Formula, Space group, System, Method, Remark, Result, measured
Ga2NP, "R3m, No. 160", -, BEEF-vdW, without LO-TO splitting, highest optical phonon frequency at Γ 595 cm-1, -
α-Al2O3, R-3c, -, HSE06+D3, -, E_form -3.24 eV per atom, "formation enthalpy = -1675.7 kJ/mol (rhombohedral, 298 K)"
strontium pyrovanadate, "C2/m, No. 12", at T = 300 K, r2SCAN, -, third-order force as a percentage of the second-order force for classical thermal displacements 15, -
ZrGa2Ge, P4/mmm, -, HSE06, -, E_form -0.39 eV per atom, -
ordered Ge1.5Sn1.5C, "Cm, No. 8", -, HSE06, -, atomic volume 20.2 A^3/atom, -
Bi(01-12) [R-3m] on Rb3AuO(110) [Pm-3m], -, -, r2SCAN+rVV10, -, smallest cross-interface atomic separation 3.50 Å; dipole potential step across the interface 2.38 eV, -
CsCl-type LaMg, -, -, RPBE, -, atomic volume 32.4 A^3/atom, volume = 31.17 Å³/atom (diffraction)
CeY2Fe9, "R-3m, No. 166", -, r2SCAN, -, magnetocrystalline anisotropy field from self-consistent r2SCAN calculations -1.8 T; hardness parameter κ from self-consistent r2SCAN calculations 0.00; theoretical maximum BH product from self-consistent r2SCAN calculations 0 kJ/m³; r2SCAN saturation magnetization μ_0M_s 1.13 T, -
PaTcO5, C2/c, -, r2SCAN, -, protactinium 6d density of states at the Fermi energy per eV per protactinium atom 0.059; protactinium 5f density of states at the Fermi energy per eV per protactinium atom 0.13; technetium 4d density of states at the Fermi energy per eV per technetium atom 1.05; oxygen 2p density of states at the Fermi energy per eV per oxygen atom 0.15, -
K2Ca6Si4O15, P2/c, interstitial H, HSE06, -, transition level (1+/1-) above E_v 4.36 eV; transition level (1+/1-) below E_c 2.29 eV, -
RaHfSe3, "C2/m, No. 12", -, r2SCAN+rVV10, -, electric field gradient V_zz at Ra 11.2 ×10²¹ V/m²; quadrupole asymmetry parameter for radium 0.35, -
barium hexafluoroplumbate, "R-3m, No. 166", -, r2SCAN, -, electron effective mass in the ab plane 0.82 mₑ; electron effective mass along c 0.67 mₑ, -
H5BNCl, Cmc21, -, r2SCAN+rVV10 shifted to the HSE06 gap, -, long-wavelength refractive index 1.61; electronic dielectric constant 2.58; n at 589 nm 1.62; long-wavelength birefringence 0.042; birefringence Δn at 589 nm 0.044; V_d 59, -
Cs2Pt3S4, "Fmmm, No. 69", -, r2SCAN with spin–orbit coupling, -, 900 K conductivity-to-relaxation-time ratio (undoped) 0.00020 ×10¹⁸ per Ω m s, -
Na2YAgIBr5, P1, -, MACE-MPA-0 (machine-learned potential), -, shear modulus (VRH average) 4.47 GPa; aggregate Young's modulus Y (VRH) 11.83 GPa; highest Γ-point phonon frequency of the simulation cell 189.2 cm-1; Poisson's ratio (Voigt–Reuss–Hill average) 0.324; isotropic aggregate V_P 2.165 km/s; aggregate shear-wave velocity V_S 1.106 km/s, -
Zr3Ru, "P4/mmm, No. 123", -, r2SCAN, -, crystal density 7.73 g/cm^3; energy relative to competing phases 43 meV atom⁻¹; E_coh 6.16 eV per atom; Fermi-level density of states 0.87 per eV per atom, -
Co28Al, "I-43m, No. 217", -, r2SCAN, -, net magnetic moment μ 1.73 Bohr magnetons per atom, -
Rb2LiCuH4, "Fddd, No. 70", -, r2SCAN, -, abs(C_Q) for Li 0.251 MHz; highest Li NQR frequency 0.126 MHz; electric field gradient V_zz at Cu -1.45 ×10²¹ V/m²; quadrupole asymmetry parameter for copper 0.26; abs(C_Q) for Cu 7.72 MHz; highest Cu NQR frequency 3.90 MHz, -
lithium metatitanate, "C2/c, No. 15", -, HSE06, -, E_form -2.75 eV per atom, Li2TiO3 (A): formation enthalpy = -1670.7 kJ/mol (298 K)
YZnAlGe2, "P3m1, No. 156", -, r2SCAN, -, yttrium 4d density of states at the Fermi energy per eV per yttrium atom 0.31; zinc 3d density of states at the Fermi energy per eV per zinc atom 0.008; aluminum 3p density of states at the Fermi energy per eV per aluminum atom 0.056; germanium 4s density of states at the Fermi energy per eV per germanium atom 0.013; germanium 4p density of states at the Fermi energy per eV per germanium atom 0.12, -
C9H7BrN2O4, "P21, No. 4", -, r2SCAN+rVV10 shifted to the HSE06 gap, -, long-wavelength refractive index 1.77; electronic dielectric constant 3.13; n at 589 nm 1.81; long-wavelength birefringence 0.303; birefringence Δn at 589 nm 0.342; V_d 23, -
Mg2RhIrO6, R3, at 300 K, r2SCAN, -, median MFP of heat-carrying phonons 60 nm; median v_g of heat-carrying phonons 3.4 km/s; median τ of heat-carrying phonons 16 ps, -
C6H8N2OS, P21/c, -, r2SCAN+rVV10, -, CBM effective mass 4.50 mₑ, -
Ba3Ti2O3S4, "P63, No. 173", -, r2SCAN, -, reciprocal of the direction-averaged inverse hole effective mass 4.107 mₑ, -